Computed values

zinc-blende ZnSe, +2.25% (001) biaxial strain
functional: DFT-PBE
volume: 24.2 Å^3/atom
lab value: unstrained ZnSe (F-43m): volume 22.76 Å³/atom (diffraction)

ScAuGe (scandium gold germanide) in P63mc
functional: DFT-r2SCAN
enthalpy of formation: -0.80 eV per atom

Si6CSn2Ge3 in Cm
functional: DFT-PBEsol
remark: doubtful: it includes the strain energy of another functional's geometry
formation energy referenced to the Cm phases of Si6CSn5 and Si6CGe5: 47.14 meV atom⁻¹

Ca3YSb3 (calcium yttrium antimonide) in C2
functional: r2SCAN+rVV10
density: 4.64 g/cm^3
cohesive energy per atom: 4.06 eV per atom

Ti3TaIn2C2 in P3m1
functional: DFT-r2SCAN
volume: 15.1 Å^3/atom

CsAgCl3 (cesium silver chloride) in I4/mmm
functional: r2SCAN+rVV10
density: 4.29 g/cm^3
decomposition energy (negative if stable): -40 meV atom⁻¹
cohesive energy per atom: 2.99 eV per atom
total density of states (TDOS) at EF: 0.18 per eV per atom

Na2Fe2TeSe3 in C2
functional: a study of an altermagnet's splitting in HSE06 (with r2SCAN's k-mesh correction)
remark: from a coarse k-mesh
mean altermagnetic spin-splitting energy calculated with the HSE06 hybrid functional: 0.108 eV

Mn3CuAu in P4/nmm
functional: DFT-r2SCAN
total magnetic moment per atom: 0.00 Bohr magnetons per atom

intermetallic TaWTiRu in F-43m
functional: DFT-PBEsol
enthalpy of formation: -0.13 eV per atom

intermetallic Zr3Nb2Zn3 in P63/mcm
functional: DFT-PBE
volume: 18.6 Å^3/atom

Cs3Co2S5 in C2/m
functional: DFT-r2SCAN
total magnetic moment per atom: 0.00 Bohr magnetons per atom

Ba8HfSn7O24 in R-3m
functional: DFT-r2SCAN
conduction-band density of states effective mass: 0.28 m_0
lightest principal electron mass: 0.23 m_0
heaviest principal electron mass: 0.49 m_0
energy separation to the next conduction band at the CBM: 1.17 eV
DOS effective mass md* for holes: 6.43 m_0
smallest principal effective mass of holes: 2.12 m_0

ordered Mg0.5Cd0.5Te in P-4m2
functional: DFT (LDA)
me*: 0.11 m_0

intermetallic Ru2PtCoAl in I4mm
functional: DFT-PBEsol
density: 12.20 g/cm^3
average nearest-neighbor distance: 2.574 Å
lattice constant a: 2.722 Å
unit-cell edge length c: 17.76 Å
average Co-site bond length (8 nearest neighbors): 2.573 Å

HfTi2Ir2B2 (hafnium titanium iridium boride) in Cmmm
functional: DFT-r2SCAN
density: 12.55 g/cm^3
cohesive energy per atom: 7.06 eV per atom
total density of states (TDOS) at EF: 0.42 per eV per atom

Li3Co2O5 (lithium cobalt oxide) in P-1
functional: r2SCAN+U
density: 4.57 g/cm^3
decomposition energy (negative if stable): 35 meV atom⁻¹

LiLa2FeO6 in I4/m
functional: DFT-PBE
volume: 11.4 Å^3/atom

GdCo2B6 (gadolinium cobalt boride) in Immm
functional: a learned potential, at 300 K with vibrations, on a structure that the potential relaxed and DFT didn't
finite-temperature volume V at 300 K (MLIP, vibrations included): 8.95 Å^3/atom

BaCd2P2 in P-3m1
functional: PET-OMAD-S (machine-learned potential)
elastic constant C44: 30.95 GPa
Poisson's ratio from the Hill-averaged bulk and shear moduli: 0.254
vL (polycrystal): 4.136 km/s
polycrystalline transverse sound velocity: 2.376 km/s
Debye temperature (elastic): 269.6 K

Na5CaSnSb (sodium calcium tin antimonide) in R3m
functional: G0W0 with spin-orbit coupling
theoretical electronic band gap: 0.73 eV

NbW2CN2 in P-6m2
functional: DFT-PBEsol
lattice constant a: 2.896 Å
unit-cell edge length c: 8.509 Å
density: 13.45 g/cm^3
average nearest-neighbor distance: 2.183 Å

YRhH3 (yttrium rhodium hydride) in Cmcm
functional: DFT-r2SCAN
density: 6.45 g/cm^3
decomposition energy (negative if stable): -72 meV atom⁻¹
cohesive energy per atom: 4.01 eV per atom
total density of states (TDOS) at EF: 0.10 per eV per atom

Pd in Fm-3m, at 6 GPa
functional: DFT-PBEsol
electronic density of states near the Fermi level (within about 0.2 eV): 2.070 states/eV per atom
Fermi-surface average of vF: 3.070 10⁵ m/s
ħω_p (directional average): 7.681 eV
bulk resistivity × MFP, directional mean: 3.963 10⁻¹⁶ Ω m²
lab value: Pd (Fm-3m) at ambient pressure: plasma energy 5.67 eV (from infrared Drude fit, optical)

wurtzite AlN in P63mc, -2.25% biaxial strain in the (0001) plane, other dimensions held
functional: AM05
me*: 0.31 m_0